At the r2SCAN+rVV10 level, Sr6As3F (Cmc21) shows an energy above hull of 113 meV/atom, a cohesive energy of 3.74 eV/atom, a states at Fermi level of 0.36 per eV per atom, an unenhanced Sommerfeld coefficient of 8.5 mJ/(mol K²) and a density of 3.88 g/cm³.
According to DFT (r2SCAN), WP2 (C2/m) has an energy above hull of 36 meV/atom, a cohesive energy of 5.30 eV/atom, a states at Fermi level of 0.25 per eV per atom, an unenhanced Sommerfeld coefficient of 1.77 mJ/(mol K²), a density of 9.25 g/cm³ and a formation energy with spin-orbit coupling of -0.363 eV/atom. Experimentally, WP2 (C2/m) has a density of 9.3 g/cm³ (α). Experimentally, WP2 (Cmc21) has a Sommerfeld coefficient of 1.5 mJ/(mol K²) (at low temperatures, by heat capacity, on single crystals).
At the DFT (r2SCAN) level, Hf$_2$ZrRh$_3$ (P$\bar{3}$m1) shows an energy above hull of 79 meV/atom, a cohesive energy of 6.64 eV/atom, a states at Fermi level of 0.76 per eV per atom, an unenhanced Sommerfeld coefficient of 10.74 mJ/(mol K²), a density of 11.99 g/cm³ and a formation energy with spin-orbit coupling of -0.860 eV/atom.
According to DFT (r2SCAN), YTaSi (P4/nmm) has an energy above hull of 0.0 meV/atom, a cohesive energy of 6.26 eV/atom, a states at Fermi level of 0.33 per eV per atom, an unenhanced Sommerfeld coefficient of 2.31 mJ/(mol K²), a density of 7.96 g/cm³ and a formation energy with spin-orbit coupling of -0.680 eV/atom.
At the DFT (r2SCAN) level, Hf3Ti2Rh3 (Immm) shows an energy above hull of 28 meV/atom, a cohesive energy of 6.30 eV/atom, a states at Fermi level of 0.54 per eV per atom, an unenhanced Sommerfeld coefficient of 10.24 mJ/(mol K²), a density of 11.37 g/cm³ and a formation energy with spin-orbit coupling of -0.705 eV/atom.
According to DFT (r2SCAN), ScZr$_2$Au (Immm) has an energy above hull of 110 meV/atom, a cohesive energy of 5.05 eV/atom, a states at Fermi level of 0.63 per eV per atom, an unenhanced Sommerfeld coefficient of 5.96 mJ/(mol K²), a density of 8.38 g/cm³ and a formation energy with spin-orbit coupling of -0.369 eV/atom.
According to DFT (r2SCAN), Sc$_2$GeP (R$\bar{3}$m) has an energy above hull of 108 meV/atom, a cohesive energy of 5.02 eV/atom, a states at Fermi level of 0.35 per eV per atom, an unenhanced Sommerfeld coefficient of 3.28 mJ/(mol K²) and a density of 4.06 g/cm³.
According to DFT (r2SCAN), Mn$_2$FeB$_2$ (P4/mbm) has an energy above hull of 37 meV/atom, a cohesive energy of 5.04 eV/atom, a states at Fermi level of 0.52 per eV per atom, an unenhanced Sommerfeld coefficient of 6.15 mJ/(mol K²) and a density of 6.96 g/cm³.